First-principles data

With hybrid DFT (HSE06), we obtain for monoclinic SrSmCrRuO6 (space group P21, #4) (remark: 4f levels left out) a theoretical minimum direct band gap of 1.37 eV.

With EAM (force field), we obtain for γ′-Ni3Al (biaxially strained by +1.6% in the (001) plane, cell otherwise fixed) (remark: without LO-TO splitting) a highest Γ-point phonon frequency of 364 cm-1.

Calculations on FePdOTe (space group P4/nmm) with DFT (r2SCAN) yield a vibrational free energy at 50 K of 35 meV per atom, a vibrational free energy at 100 K of 30 meV per atom, a vibrational free energy at 200 K of 10 meV per atom, a vibrational free energy at 298 K of -20 meV per atom, a vibrational free energy at 600 K of -155 meV per atom and a vibrational free energy at 1000 K of -393 meV per atom.

With PET-OMat-S (machine-learned potential), we obtain for rhombohedral Re4S4Te3Se (space group R3m, #160) ((0001) biaxial strain, ε = +1%) a lowest q = 0 optical phonon frequency ν_opt (minus sign if imaginary) of 95.92 cm-1.

With hybrid DFT (HSE06), we obtain for the point defect V(Zr) in triclinic Hf7ZrO16 (space group P1, #1) a (-2/-4) transition level above the valence band of 1.87 eV and a (-2/-4) transition level below the conduction band of 4.04 eV.

Calculations on Ca2Rh4InAs3 (space group P-4m2) with DFT (r2SCAN) yield a Drude plasma energy ħΩ_p of 3.35 eV, an RMS Fermi velocity of 4.55 ×10⁵ m/s, a bulk resistivity × electron mean free path of 21.2 ×10⁻¹⁶ Ω m², a smallest intraband plasma frequency of 2.88 eV, a maximum plasma frequency of 3.56 eV and a ρλ along the most favorable axis of 18.4 ×10⁻¹⁶ Ω m².

With DFT (r2SCAN), we obtain for Cs2I4O11 (space group P21/c) a formation enthalpy of -0.71 eV per atom.

With DFT (r2SCAN), we obtain for hexagonal Ni2Si a shear modulus of elasticity of 68 GPa and a modulus of elasticity in tension of 186 GPa. Experimentally, Ni2Si (Pnma) has a Young's modulus of 160.88 GPa.

Calculations on a slab model of the (001) surface of Au2Cu3 (roughly 15 Å in thickness, outermost Au sites occupied by Li) with DFT (r2SCAN) (remark: doubtful) yield an average DOS within approximately ±0.2 eV of the Fermi level of 0.354 states/eV per atom.

With r²SCAN+U and HSE06, we obtain for triclinic Pb3FeF9·H2O (space group P-1, #2) a highest polar LO phonon frequency of 3612 cm-1.

With DFT (r2SCAN), we obtain for CoSbS (space group Pbca) a shortest Co–S distance of 2.27 Å and a shortest Co–Sb distance of 2.51 Å.

With DFT (r2SCAN), we obtain for tetragonal Ca5PtGe2 (space group I4/mcm, #140) an EFG tensor eigenvalue Vzz for Ge of -8.79 ×10²¹ V/m², a (Vxx − Vyy)/Vzz at the Ge site of 0.99, a Ge NQCC (absolute value) of 41.6 MHz and a max. NQR freq. (Ge) of 6.35 MHz.

Calculations on chalcopyrite CuAlSe2 (space group I-42d, #122) (absolute temperature 600 K) with DFT (r2SCAN) yield a phonon thermal conductivity of 2.5 W m⁻¹ K⁻¹, an isotope-pure lattice thermal conductivity (LTC) of 2.5 W m⁻¹ K⁻¹, a lattice thermal conductivity including grain-boundary scattering (100 nm grains) of 1.5 W m⁻¹ K⁻¹, a lattice thermal diffusivity of 1.3 mm²/s, a constant-volume heat capacity of 1.87 MJ/(m³ K) and a heat-capacity-weighted anharmonic phonon linewidth as a percentage of frequency of 4.5.

Calculations on Ca5CdO6 (space group C2/m) with DFT (r2SCAN) yield an elastic tensor component C46 of 0.0 GPa.

With PET-MAD-S 1.6 (machine-learned potential), we obtain for tetragonal YTaGa (space group P4/nmm, #129) a mean atomic volume of 22.3 A^3/atom.

Calculations on tetragonal NbPd12Zn3 (space group P4/mmm, #123) with DFT (r2SCAN) yield a volume-specific absorption cross-section σ_abs/V of a small sphere in H₂O (400–700 nm) of 14 μm²/μm³ and a volume-specific absorption cross-section σ_abs/V of a small sphere in H₂O (700–1350 nm) of 3.9 μm²/μm³.

Calculations on orthorhombic MgGe2Se3 (space group Immm, #71) with DFT (r2SCAN) yield a CBM effective mass of 0.15 m_0.

With r²SCAN+rVV10, we obtain for C12H34N2Nd2O26P4 (space group P-1) an EFG tensor eigenvalue Vzz for N of -3.28 ×10²¹ V/m², a (Vxx − Vyy)/Vzz at the N site of 0.31, a N NQCC (absolute value) of 1.62 MHz and a max. NQR freq. (N) of 1.34 MHz.

With DFT (r2SCAN), we obtain for rhombohedral Ba3Bi2O8 (space group R-3m, #166) an electron density-of-states effective mass of 0.39 m_0, an electron effective density of states (Nc) at 300 K of 6.1e+18 cm^-3, an energy separation between the two lowest conduction bands of 0.48 eV, an effective mass of a hole (m*h) of 1.6 m_0, a density-of-states mass md* for holes of 2.2 m_0 and an effective density of states for holes at T = 300 K of 8.4e+19 cm^-3.

With DFT (r2SCAN), we obtain for orthorhombic Ag2Au7In2 (space group Immm, #71) an elastic tensor component C44 of 26.3 GPa, an elastic tensor component C55 of 28.9 GPa and an elastic tensor component C66 of 41.2 GPa.

With DFT (r2SCAN), we obtain for hexagonal LaPtSnH2 (space group P63/mmc, #194) an Im ε_inter at ħω = 3 eV of 10 and an Im ε_inter at ħω = 5 eV of 6.5.

With DFT (r2SCAN), we obtain for gunningite (ZnSO4·H2O) (absolute temperature 300 K) a median heat-carrier speed of 2.6 km/s.

With r²SCAN+rVV10, we obtain for tetragonal La5GeTe4 (space group I4/m, #87) a ρ of 6.37 g cm⁻³, an energy above the convex hull of competing phases of 7 meV per atom, a cohesive energy per atom of 5.24 eV per atom and an electronic DOS g(EF) of 0.53 per eV per atom.

With DFT (r2SCAN), we obtain for tetragonal Sr2IrPd3Ga4 (space group P-4m2, #115) a Ga 4p PDOS per atom integrated over occupied states of 2.2 and a DOS-weighted average of E − EF over occupied Ga 4p states of -2.93 eV.

Calculations on Sb16Te70Se14 glass (at.%) with r²SCAN+rVV10 (remark: a learned potential made the glass) yield a mass density of 5.678 g cm⁻³, a modulus of elasticity in tension of 19.769 GPa, a mean coordination of 2.447, an average bond distance of 2.815 Å and an energy of formation from the elements of 0.046 eV per atom.

Calculations on Ti5CuGa4 (space group P4/mmm) with DFT (r2SCAN) yield a bulk modulus K of 128 GPa.

Calculations on the point defect Zr(Si) in β-Si3N4 with DFT (r2SCAN) yield an acceptor ionization energy (0/-1) of 3.85 eV.

Calculations on K2U2O7 (space group P21/c) with DFT (r2SCAN) yield an elastic tensor component C46 of -11.6 GPa.

Calculations on electrons in the conduction band of hexagonal TmMgGa (space group P-62m, #189) with r²SCAN + SOC (remark: The undoped crystal's own electrons and holes change the coefficient by 10 μV/K or more up to 10²¹ per cm³ at 300 K, up to 10²¹ at 600 K and up to 10²¹ at 900 K, and the second set's often at heavier doping and lower temperature too. Those values hang on the overlap, and on giving electrons and holes the same relaxation time. r2SCAN can close a real gap. In the DFT code and without spin-orbit coupling, HSE06 gives these bands no gap) yield a S (600 K, doping 1e+18 cm⁻³) of -34 μV K⁻¹, a S (600 K, doping 1e+19 cm⁻³) of -34 μV K⁻¹, a S (600 K, doping 1e+20 cm⁻³) of -36 μV K⁻¹ and a S (600 K, doping 1e+21 cm⁻³) of -43 μV K⁻¹.

Calculations on tetragonal FeIn2O4 (space group I41/amd, #141) with r²SCAN+U yield a bulk-to-shear modulus ratio of 2.83, a longitudinal sound velocity of 5.95 km/s, a transverse sound velocity of 2.91 km/s, a mean sound speed of 3.27 km/s, a Debye temp. of 414 K and an amorphous limit of the lattice thermal conductivity of 1.2 W m⁻¹ K⁻¹.

With r²SCAN+rVV10, we obtain for monoclinic Bi2ScS4Br (space group C2/m, #12) an exfoliation energy without layer relaxation of 42.0 meV Å⁻², a bulk interlayer spacing of 4.22 Å and a closest interlayer contact distance of 3.20 Å.

Calculations on alpha-MoTe2 with DD-PBE0 yield a theoretical lowest direct band-gap energy E_dir of 1.245 eV. Experimentally, it has a smallest direct gap of 1.06 eV (roughly, as the A exciton's energy, at an unstated temperature, by spectroscopic ellipsometry, on exfoliated multilayer flakes).